Researchers measured Cu6SnWS8 (kiddcreekite, F-43m, 64 atoms per cell, X-ray diffraction) and found that its cell volume is 1279 Å³. When Cr2GaC (Cr2AlC type, P63/mmc, 8 atoms per cell) is measured, the cell volume is 92.01 Å³. Researchers measured MnTlAs3S6 (P31c, Z = 2, 294 K, diffraction) and found that its cell volume is 519.5 Å³. Researchers measured BaTiO3 (P4mm, 5 atoms per cell, 295 K, powder XRD) and found that its cell volume is 64.38 Å³. Researchers measured Fe4N (ordered fcc, Pm-3m, Z = 1) and found that its cell volume is 54.48 Å³. Researchers measured PrZn11 (BaCd11 type, I41/amd, 48 atoms per cell, X-ray powder diffraction) and found that its cell volume is 776.9 Å³. Researchers measured Li3In2 (R-3m, hexagonal axes, 15 atoms per cell, diffraction) and found that its cell volume is 287.8 Å³. When Na8Si46 (type I clathrate, Pm-3n, 54 atoms per cell, powder, X-ray diffraction) is measured, the cell volume is 1058 Å³. When Ba3N (P63/mcm, 8 atoms per cell, experimental cell) is measured, the cell volume is 356.5 Å³. Researchers measured C4HCl2KO4 (P1, Z = 2, 90 K, diffraction) and found that its cell volume is 342.6 Å³. Researchers measured Cs2TeCl6 (J1_1 (K2PtCl6 type), Fm-3m, Z = 4) and found that its cell volume is 1141 Å³. Researchers measured NaAu2 (Fd-3m, 24 atoms per cell, diffraction) and found that its cell volume is 472.7 Å³. Researchers measured ZnCo2O4 (spinel, Fd-3m, 56 atoms per cell) and found that its cell volume is 533 Å³. When GaV4S8 (F-43m, 52 atoms per cell, 300 K, X-ray powder diffraction) is measured, the cell volume is 901.7 Å³. Researchers measured NaCu3Ru4O12 (Im-3, 40 atoms per cell, diffraction) and found that its cell volume is 406.4 Å³. Researchers measured Cd2C6N5H4Cl3 (P212121, Z = 4, 150 K, diffraction) and found that its cell volume is 1093 Å³. Researchers measured BaGd2Mn2O7 (P42/mnm, Z = 4, diffraction) and found that its cell volume is 632.2 Å³. When Cu2CdSnS4 (I-42m, Z = 2, 298 K) is measured, the cell volume is 337.9 Å³. Researchers measured Sr2FeO3F (P4/nmm, 14 atoms per cell, diffraction) and found that its cell volume is 195.3 Å³. Researchers measured ZrO2 (fluorite, Fm-3m, 12 atoms per cell) and found that its cell volume is 132.7 Å³. Researchers measured SiC (3C, F-43m, Z = 4, 300 K) and found that its cell volume is 82.86 Å³. Researchers measured RhSb3 (CoAs3 type, Im-3, Z = 8) and found that its cell volume is 786.9 Å³. When TiC (B1 (NaCl), Fm-3m, Z = 4, MC_x) is measured, the cell volume is 81.07 Å³. Researchers measured La5Sn3Br (P63/mcm, Z = 2) and found that its cell volume is 557.5 Å³.